DFT results

Task: estimate the r²SCAN result for tetragonal Co4AgAl5 (P4/mmm, no. 123).
Answer: elastic shear modulus 97.0 GPa, Young's modulus (Y) 241 GPa, Poisson ratio (ν) 0.24, calculated density 6.43 g cm⁻³, bulk modulus 155 GPa and elastic anisotropy (universal index) 0.35

Q: What does r²SCAN give for monoclinic LaScHfO5 (C2/m, no. 12)?
A: The calculated density is 6.78 g cm⁻³, the energy above the convex hull of competing phases is 59 meV per atom and the cohesive energy is 7.36 eV/atom.

Task: estimate the r²SCAN+U result for Cu3V2O8 (P-1).
Answer: bulk modulus 92 GPa
When Cu3V2O8 (P-1) is measured, the bulk modulus is 52 GPa (high-pressure synchrotron X-ray diffraction).

Q: What does r²SCAN give for tetragonal Ca2PtAl4Ge2 (I4/mmm, no. 139)?
A: The mean Bader effective charge Q_B of Ca is 1.34 e, the mean Bader effective charge Q_B of Pt is -4.93 e, the mean Bader effective charge Q_B of Al is 1.75 e and the mean Bader effective charge Q_B of Ge is -2.37 e.

Task: estimate the MACE-MPA-0 (machine-learned potential) result for orthorhombic Sr2CoAuIn4 (Amm2, no. 38).
Answer: bulk modulus 45 GPa

Q: What does r²SCAN+rVV10 with HSE06 band edges give for the v(Ba) defect in tetragonal BaGe2As2 (P4_2mc, no. 105) (site 2a at 0 0 0)?
A: The (0/-1) acceptor level above the valence band is 0.01 eV, the (0/-1) acceptor level below the conduction band is 0.69 eV, the (-1/-2) double acceptor level above the valence band is 0.04 eV and the (-1/-2) double acceptor level below the conduction band is 0.66 eV.

Task: estimate the r²SCAN+rVV10 result for Se0.49Ga0.3As0.21 glass (remark: a learned potential made the glass).
Answer: average BEC of As 0.43 e, average BEC of Ga 2.53 e and average BEC of Se -1.73 e

Q: What does PBEsol+DMFT at 600 K give for NiAl3O4(OH)4 (P-1) (double counting: following, kelvin: 600)?
A: The magnetic-ion contribution to the states at the poorer edge of the DMFT gap (0 if there is no gap or a wide band sets it) is 44 %.

Q: What does r²SCAN give for triclinic K6TcF12 (P-1, no. 2)?
A: The E_above_hull is 77 meV per atom, the cohesive energy is 3.77 eV/atom and the calculated density is 2.62 g cm⁻³.

Q: What does r²SCAN give for Sc2NiPtC (P4/mmm)?
A: The formation energy is -0.76 eV/atom.

Q: What does r²SCAN give for the 197Au Mössbauer spectrum of Zr6AgAu (Pm-3)?
A: The gold quadrupole splitting Δ is 0.00 mm/s.

Q: What does r²SCAN+D4 give for the monoclinic AlC4N2H4Br3(11-1) surface (C2/c, no. 15)?
A: The surface formation energy is 0.10 J m⁻².

Task: estimate the SCAN result for rhombohedral ordered Mg0.5Zn0.5S0.5Se0.5 (R3m, no. 160) (-1.6% biaxial strain in the (10-10) plane).
Answer: computed smallest valence-to-conduction band gap at the same k-point 2.461 eV

Q: What does r²SCAN+SOC give for alpha-molybdenum trichloride?
A: The magnetocrystalline anisotropy constant is 0.18 MJ/m³ and the magnetocrystalline anisotropy energy is 0.11 meV per magnetic atom.

Q: What does optPBE-vdW give for trigonal CaSn2 (P-3m1, no. 164) (remark: without LO-TO splitting)?
A: The highest Γ-point phonon frequency is 149 cm^-1.

Q: What does HSE06 give for NbWCoCu (Pmm2) (on the lattice of NbWIrCu)?
A: The computed band gap is 0.00 eV.

Task: estimate the r²SCAN result for triclinic Li4P4O8N4H4·4H2O (P-1, no. 2).
Answer: K/G 1.69, longitudinal speed of sound 5.68 km/s, speed of sound (transverse waves) 3.26 km/s, v_m 3.63 km/s, Debye temperature 509 K and κ_min 1.5 W m-1 K-1

Q: What does r²SCAN+U give for cryolite-type Na3CuF6?
A: The bulk modulus is 55 GPa.

Q: What does HSE06 give for orthorhombic Sr2GaAsSe5 (Cmc2_1, no. 36)?
A: The computed band gap is 1.69 eV.

Q: What does r²SCAN+SOC give for hexagonal NbCrIr6 (P-6m2, no. 187)?
A: The magnetocrystalline anisotropy constant is 3.94 MJ/m³ and the magnetocrystalline anisotropy energy is 2.8 meV per magnetic atom.

Q: What does r²SCAN give for rhombohedral Hf2V3Mo (R-3m, no. 166)?
A: The abs(C_Q) for V is 2.88 MHz, the V NQR frequency ν_NQR (highest line) is 0.615 MHz, the principal component of the electric field gradient at the molybdenum site is 16.6 ×10²¹ V/m², the Mo quadrupolar asymmetry parameter η_Q is 0.01, the abs(C_Q) for Mo is 8.82 MHz and the Mo NQR frequency ν_NQR (highest line) is 2.65 MHz.

Task: estimate the r²SCAN result for trigonal LaYCu2Si2 (P-3m1, no. 164).
Answer: atomic volume 20.0 Å³/atom

Q: What does HSE06 give for triclinic C32H30Si2 (P-1, no. 2)?
A: The computed band gap is 0.91 eV.

Task: estimate the r²SCAN result for monoclinic calcium carbonate (P2_1, no. 4).
Answer: r2SCAN E_g w/o SOC 5.62 eV

Q: What does HSE06+SOC give for orthorhombic ordered W0.5Mo0.5S2 (Cmm2, no. 35)?
A: The thermoelectric power of the undoped crystal at 900 K with density-of-states scattering is 626 uV/K.

Q: What does r²SCAN+U give for olivine ferric phosphate?
A: The computed band gap is 2.75 eV.

Task: estimate the r²SCAN+rVV10 shifted to the HSE06 gap result for orthorhombic ZrHI3 (Ima2, no. 46).
Answer: computed E_onset − E_g 0.09 eV, direct absorption onset at α = 10 μm⁻¹ 2.98 eV, optical absorption coefficient for vertical transitions at a wavelength of 589 nm 0.00 per μm and maximum theoretical PV efficiency for a 0.5-micrometer-thick absorber (direct absorption only) 6.6 %

Q: What does MS1 give for tetragonal Ca2Ni4AgSb3 (P-4m2, no. 115)?
A: The average DOS within approximately ±0.2 eV of the Fermi level is 0.508 states/eV per atom.

Task: estimate the r²SCAN+U+rVV10 result for monoclinic CsMn2Br6 (C2/m, no. 12).
Answer: closest Mn–Br contact distance 2.56 Å and closest Cs–Br contact distance 3.55 Å

Task: estimate the RPA@r²SCAN result for delta-Pd2Al3 (P-3m1).
Answer: formation energy -0.81 eV/atom

Q: What does r²SCAN give for orthorhombic MgMnTiS4 (Imma, no. 74) (at 300 K) (remark: metallic, and in good metals electrons carry most of the heat; the lattice part leaves out scattering by electrons, so may be too high)?
A: The a-axis phonon thermal conductivity κ_ph is 3.0 W m-1 K-1, the κ_L along b is 2.5 W m-1 K-1 and the c-axis phonon thermal conductivity k_ph is 2.6 W m-1 K-1.

Task: estimate the r²SCAN+rVV10 result for the (113) surface of BiSbOSeS (P4/nmm) (remark: perhaps lowered by a distortion).
Answer: surface formation energy 0.28 J m⁻²